Computed values

Ca2TiO4 (space group Fd-3m) was studied in r²SCANh, where its theoretical direct gap E<sub>g</sub>^dir equals 5.57 eV, its density equals 3.41 g/cm^3 and its decomposition energy (negative if stable) equals 90 meV/atom. La<sub>2</sub>NbReN<sub>6</sub> (space group Pc) was studied in hybrid DFT (HSE06), where its theoretical direct gap E<sub>g</sub>^dir equals 1.26 eV. Within DFT (r2SCAN), CdGaBO<sub>4</sub> (space group I-4) is found to have a theoretical direct gap E<sub>g</sub>^dir of 3.46 eV. Within r²SCAN+D4, C2N4TeS (space group P21/m) is found to have a theoretical direct gap E<sub>g</sub>^dir of 1.07 eV. SrThF<sub>6</sub> (space group Cmmm) was studied in hybrid DFT (HSE06), where its theoretical direct gap E<sub>g</sub>^dir equals 8.92 eV. zinc manganese oxide (ZnMn<sub>2</sub>O<sub>4</sub>) (space group I4<sub>1</sub>/amd) was studied in DFT (PBE), where its theoretical direct gap E<sub>g</sub>^dir equals 1.04 eV. Experiment gives ZnMn2O4 (I41/amd) a band gap of 1.7 eV (spinel, p-type). Hg3AsSeI (space group P3) was studied in hybrid DFT (HSE06), where its theoretical direct gap E<sub>g</sub>^dir equals 2.40 eV. Within r²SCAN+rVV10, dipotassium peroxide (K<sub>2</sub>O<sub>2</sub>) (space group Cmce) is found to have a theoretical direct gap E<sub>g</sub>^dir of 2.99 eV. TlCuSe (space group P4/nmm) was studied in hybrid DFT (HSE06), where its theoretical direct gap E<sub>g</sub>^dir equals 1.57 eV, its density equals 7.92 g/cm^3 and its decomposition energy (negative if stable) equals 6 meV/atom. Within hybrid DFT (HSE06), CaCuP (space group P63/mmc) is found to have a theoretical direct gap E<sub>g</sub>^dir of 1.52 eV, a density of 4.01 g/cm^3 and a decomposition energy (negative if stable) of -143 meV/atom. Within hybrid DFT (HSE06), Na4SrP2 (space group R-3m) is found to have a theoretical direct gap E<sub>g</sub>^dir of 1.56 eV. hafnium chloronitride (HfNCl) (space group Pmmn) was studied in hybrid DFT (HSE06), where its theoretical direct gap E<sub>g</sub>^dir equals 3.28 eV. As measured, HfNCl (R-3m) has a smallest direct gap of 4.0 eV (powder, optical spectroscopy).